Calculated properties

r2SCAN, harmonic, at constant volume run on CsIrS2 (cesium iridium sulfide) (No. 194) finished: harmonic heat capacity at 298 K by r2SCAN = 90.4 J/(mol K)
r2SCAN+rVV10, harmonic, at constant volume run on ZnGa2GeN4 (No. 31), element: Ge finished: harmonic heat capacity at 298 K by r2SCAN = 139.2 J/(mol K)
a learned potential, quasi-harmonic to first order, at constant pressure, on a structure that the potential relaxed and DFT didn't run on LaRu2Si2 (I4/mmm) finished: heat capacity at constant pressure at 300 K by a learned potential = 111.5 J/(mol K)
PET-OMAD-S (machine-learned potential) run on ReSTe (No. 216) finished: lowest optical phonon at the zone centre (negative if imaginary) = 85.88 cm⁻¹, mean linear thermal expansion coefficient at 300 K = -0.920 10⁻⁶/K, mean Grüneisen parameter at 300 K = -0.126, heat capacity at constant pressure at 300 K = 67.92 J/(mol K), entropy at 298.15 K = 92.25 J/(mol K)
r2SCAN, harmonic, at constant volume run on BeCrO4 (I-4), element: O finished: harmonic heat capacity at 298 K by r2SCAN = 96.6 J/(mol K)
PBEsol run on TaSiAs (No. 129) finished: entropy at 298.15 K = 78.87 J/(mol K)
PBEsol run on TlBiS2 (thallium bismuth sulfide) (No. 166) finished: lowest optical phonon at the zone centre (negative if imaginary) = 42.87 cm⁻¹, mean linear thermal expansion coefficient at 300 K = 19.38 10⁻⁶/K, mean Grüneisen parameter at 300 K = 1.807, heat capacity at constant pressure at 300 K = 99.36 J/(mol K), entropy at 298.15 K = 179.08 J/(mol K)
a learned potential, harmonic, on a structure that the potential relaxed and DFT didn't run on Na3Li4Zn3Cl13 (P63) finished: ratio of the lowest phonon gap's upper edge to its lower (1 if there is no gap) by a learned potential = 1.05, zero-point energy by a learned potential = 34.1 meV per atom, vibrational entropy at 298 K by a learned potential = 791 J/(mol K)
a learned potential, harmonic, at constant volume, on a structure that the potential relaxed and DFT didn't run on Bi2Al2Cr2O9 (bismuth aluminum chromium oxide) (No. 55) finished: harmonic heat capacity at 298 K by a learned potential = 268 J/(mol K)
PBEsol run on HfZrC2 (P4/mmm) finished: mean linear thermal expansion coefficient at 300 K = 5.409 10⁻⁶/K, mean Grüneisen parameter at 300 K = 1.594, heat capacity at constant pressure at 300 K = 75.76 J/(mol K), entropy at 298.15 K = 71.52 J/(mol K)
PBEsol run on ordered InP0.75As0.25 (No. 215) finished: lowest optical phonon at the zone centre (negative if imaginary) = 57.29 cm⁻¹, mean linear thermal expansion coefficient at 300 K = 4.674 10⁻⁶/K, mean Grüneisen parameter at 300 K = 0.613, heat capacity at constant pressure at 300 K = 45.98 J/(mol K), entropy at 298.15 K = 67.96 J/(mol K)
PET-OMAD-S (machine-learned potential) run on intermetallic ScAg2 (No. 139) finished: lowest optical phonon at the zone centre (negative if imaginary) = 129.3 cm⁻¹, mean linear thermal expansion coefficient at 300 K = 13.48 10⁻⁶/K, thermal expansion coefficient across the c axis at 300 K = 12.16 10⁻⁶/K, thermal expansion coefficient along the c axis at 300 K = 16.12 10⁻⁶/K, mean Grüneisen parameter at 300 K = 1.793, heat capacity at constant pressure at 300 K = 73.26 J/(mol K)
a learned potential, quasi-harmonic to first order, at constant pressure, on a structure that the potential relaxed and DFT didn't run on Hf2Zr3Ir3H (P63/mcm) finished: heat capacity at constant pressure at 300 K by a learned potential = 208.8 J/(mol K)
PBEsol, harmonic run on Pb3SnTe4 (lead tin telluride) (No. 166) finished: ratio of the lowest phonon gap's upper edge to its lower (1 if there is no gap) by PBEsol = 1, zero-point energy by PBEsol = 13.4 meV per atom, vibrational entropy at 298 K by PBEsol = 424.0 J/(mol K)
a learned potential, harmonic, at constant volume, on a structure that the potential relaxed and DFT didn't run on Ca4Si9O19F6 (No. 3) finished: harmonic heat capacity at 298 K by a learned potential = 627 J/(mol K)
PBEsol run on antiperovskite Ti3InC (No. 221) finished: lowest optical phonon at the zone centre (negative if imaginary) = 169.2 cm⁻¹, mean linear thermal expansion coefficient at 300 K = 6.782 10⁻⁶/K, mean Grüneisen parameter at 300 K = 1.356, heat capacity at constant pressure at 300 K = 107.35 J/(mol K), entropy at 298.15 K = 121.95 J/(mol K)
r2SCAN, harmonic, at constant volume run on AgCdI3 (silver cadmium iodide) (No. 9), element: Ag finished: harmonic heat capacity at 298 K by r2SCAN = 123.0 J/(mol K)
r2SCAN, quasi-harmonic to first order, at constant pressure, with the electrons' part, if any run on ThPa2Hf2P5 (thorium protactinium hafnium phosphide) (No. 166) finished: heat capacity at constant pressure at 300 K by r2SCAN = 234 J/(mol K)
PBEsol, harmonic run on ScAuGe (scandium gold germanide) (No. 186), element: Au finished: ratio of the lowest phonon gap's upper edge to its lower (1 if there is no gap) by PBEsol = 1.24, zero-point energy by PBEsol = 28.0 meV per atom, vibrational entropy at 298 K by PBEsol = 109.8 J/(mol K), mean frequency of Au's vibrations by PBEsol = 88 cm⁻¹, mean force constant of Au by PBEsol = 116 N/m, root-mean-square displacement of Au along one axis at 0 K by PBEsol = 0.0343 Å
PBEsol, harmonic run on ordered Cs0.5Rb0.5PH2 (No. 6), element: Rb finished: ratio of the lowest phonon gap's upper edge to its lower (1 if there is no gap) by PBEsol = 1.22, zero-point energy by PBEsol = 104.8 meV per atom, vibrational entropy at 298 K by PBEsol = 131.6 J/(mol K), harmonic heat capacity at 298 K by PBEsol = 72.4 J/(mol K), mean frequency of Rb's vibrations by PBEsol = 53 cm⁻¹, root-mean-square displacement of Rb along one axis at 298 K by PBEsol = 0.219 Å
PET-MAD, harmonic (on a structure that the potential relaxed and DFT didn't) run on LuBiF6 (lutetium bismuth fluoride) (No. 174) finished: ratio of the lowest phonon gap's upper edge to its lower (1 if there is no gap) by a learned potential = 1, zero-point energy by a learned potential = 44.6 meV per atom, vibrational entropy at 298 K by a learned potential = 208.8 J/(mol K), harmonic heat capacity at 298 K by a learned potential = 176.0 J/(mol K)
PET-MAD, by thermodynamic integration run on TiN (titanium nitride) finished: melting point by a universal potential = 3965 K, heat of fusion by a universal potential = 128.8 kJ/mol, change of volume on melting by a universal potential = 24.3 %; vs measured: melting point = 3223 K (NaCl type, congruent)
PET-MAD, anharmonic (SCPH), at 300 K, on a structure that the potential relaxed and DFT didn't run on ordered Ga0.5Al1.5O3 (No. 146), temperature: 300 finished: volume at 300 K by SCPH in a learned potential = 8.90 Å³ per atom, vibrational entropy at 300 K by SCPH in a learned potential = 60.0 J/(mol K)
PET-OMAD-S (machine-learned potential) run on Sn3Ge5 (P-43m) finished: heat capacity at constant pressure at 300 K = 189.68 J/(mol K), entropy at 298.15 K = 308.80 J/(mol K)
PET-OMAD-S (machine-learned potential) run on GaAlBP3 (No. 156) finished: entropy at 298.15 K = 122.64 J/(mol K)
PBEsol, quasi-harmonic to first order, at constant pressure run on D022 TiAl3 (I4/mmm) finished: heat capacity at constant pressure at 300 K by PBEsol = 90.0 J/(mol K); vs measured: heat capacity = 90.48 J/(mol K) (powder, 298.15 K, adiabatic calorimetry)
PET-OMAD-S (machine-learned potential) run on L12 Ni3Sn finished: lowest optical phonon at the zone centre (negative if imaginary) = 146.7 cm⁻¹, mean linear thermal expansion coefficient at 300 K = 11.36 10⁻⁶/K, mean Grüneisen parameter at 300 K = 1.894, heat capacity at constant pressure at 300 K = 95.44 J/(mol K), entropy at 298.15 K = 123.72 J/(mol K); vs measured: Ni3Sn (P63/mmc): heat capacity = 23.84 cal/(mol K) (300 K); Ni3Sn (β'): standard entropy = 131.4 J/(mol K) (298 K)
self-consistent phonons (a learned potential corrected by r2SCAN, on DFT's structure as the potential relaxed it when warm) run on antiperovskite Ca3SnO, temperature: 300 finished: vibrational free energy at 300 K by SCPH in a potential corrected to r2SCAN = -11.5 meV per atom, vibrational entropy at 300 K by SCPH in a potential corrected to r2SCAN = 153.5 J/(mol K), temperature from which it is stable by SCPH in a potential corrected to r2SCAN = 0.0 K
PBEsol, harmonic, at constant volume run on ReAlGe (rhenium aluminum germanide) (No. 107), element: Ge finished: harmonic heat capacity at 298 K by PBEsol = 67.2 J/(mol K)
PET-OMAD-S (machine-learned potential) run on wurtzite AlN (P63mc) finished: mean linear thermal expansion coefficient at 300 K = 3.338 10⁻⁶/K, mean Grüneisen parameter at 300 K = 0.794, heat capacity at constant pressure at 300 K = 30.80 J/(mol K), entropy at 298.15 K = 21.14 J/(mol K); vs measured: linear thermal expansion coefficient = 4.4 10⁻⁶/K (wurtzite, ceramic, 298 to 673 K), heat capacity = 30.6 J/(mol K) (ceramic), standard entropy = 20.17 J/(mol K) (298.15 K)
PBEsol, quasi-harmonic to first order, at constant pressure run on SrEuTi2O5 (strontium europium titanium oxide) (No. 123) finished: heat capacity at constant pressure at 300 K by PBEsol = 190.8 J/(mol K)
PET-OMAD-S (machine-learned potential) run on GaBNP (P3m1) finished: entropy at 298.15 K = 57.08 J/(mol K)